Calculated properties

| formula | space group | system | theory | remark | formation energy [eV per atom] | measured |
|---|---|---|---|---|---|---|
| orthorhombic MoAu₅ | Cmmm | - | SevenNet-l3i5 (machine-learned potential) | not the ground state | 0.21 | - |
| Ba5P2OSe | P4/mmm | - | r2SCAN | - | -1.78 | - |
| tetragonal Li₂CuPS₄ | I4̄2m | - | MACE-MPA-0 (machine-learned potential) | - | -0.69 | - |
| orthorhombic Sc₆Rh₂Ag | Immm | - | r2SCAN | - | -0.52 | - |
| cubic Fe₃MoO₆ | Ia3̄ | - | r2SCAN+U | - | -1.74 | - |
| MoPdCoNiGe2 | P4mm | 1 + 1 superlattice | optB88-vdW | doubtful: it includes the strain energy of another functional's geometry | -0.10 | - |
| monoclinic Sn₂VO₃(BO₃) | P2₁ | - | r2SCAN+rVV10 | - | -2.07 | - |
| rhombohedral AuCoO₂ | R3̄m | - | PBEsol | - | -0.80 | - |
| tetragonal CrVAsO₆ | P4₂nm | - | r2SCAN+U | - | -2.06 | - |
| tetragonal KAgO | I4/mmm | - | r2SCAN | - | -0.89 | - |
| YAsTe | Pnma | - | AM05 | doubtful: it includes the strain energy of another functional's geometry | -1.21 | - |
| monoclinic Rb₄CuSb₂Cl₁₂ | C2/m | - | r2SCAN+U+rVV10 | - | -1.54 | - |
| Mg3S2Te | P63mc | - | SevenNet-l3i5 (machine-learned potential) | - | -1.20 | - |
| orthorhombic potassium tin tribromide | Cmcm | - | r2SCAN+rVV10 | - | -1.30 | - |
| KTaO3 | Pm-3m | - | r2SCAN | - | -2.93 | formation enthalpy = -1408 kJ/mol (perovskite, powder, calorimetry) |
| cubic Co₂TiGe | F4̄3m | - | r2SCAN | - | -0.19 | Co2TiGe (Fm-3m): formation enthalpy = -237 kJ/mol (at 298 K, by direct synthesis calorimetry) |
| CsCe2Se6 | Immm | - | r2SCAN+rVV10 | - | -1.60 | - |
| trigonal LiAgPuCl₆ | P3̄1c | - | r2SCAN+rVV10 | - | -1.81 | - |
| rhombohedral SrReF₆ | R3̄m | - | PBEsol | - | -2.73 | - |
| cubic Hf₃Pt | Pm3̄n | - | PBEsol | - | -0.56 | - |
| anti-PbCl2-type cesium sulfide | - | - | r2SCAN+U+rVV10 | - | -1.28 | formation enthalpy = -359.8 kJ/mol (298.15 K, National Bureau of Standards evaluated thermochemical table) |
| trigonal Ba₃Pd₆Sb₂As | P3̄m1 | - | r2SCAN+rVV10 | - | -0.77 | - |
| monoclinic Be₂MgZnGe₄N₈ | Pm | - | SCAN | doubtful: it includes the strain energy of another functional's geometry | -0.51 | - |
| monoclinic Rb₆BaCa₄Zr₃O₁₄ | C2 | - | HSEsol | - | -2.69 | - |
| trigonal Zr₇Se₁₂S₂ | P3̄ | - | r2SCAN+rVV10 | - | -1.55 | - |
| ZrO2 | Pbcn | - | MACE-MPA-0 (machine-learned potential) | - | -3.50 | ZrO2 (monoclinic, P21/c): formation enthalpy = -261.5 kcal/mol (298 K) |
| cubic AuPF₆ | Fm3̄m | - | PBEsol | - | -1.94 | - |
| monoclinic In₂SiI₈ | C2/m | - | r2SCAN+rVV10 | - | -0.42 | - |
| tetragonal Ru₂HfSi | P4/mmm | - | r2SCAN | - | -0.77 | - |
| trigonal Hg₂Mg₄S₃Se₃ | P3m1 | - | SevenNet-0 (machine-learned potential) | - | -0.91 | - |
| rhombohedral Na₄Ce₃PuS₈ | R3̄m | - | r2SCAN | - | -2.05 | - |
| tetragonal FeAu₃ | I4/mmm | - | SevenNet-l3i5 (machine-learned potential) | - | 0.13 | - |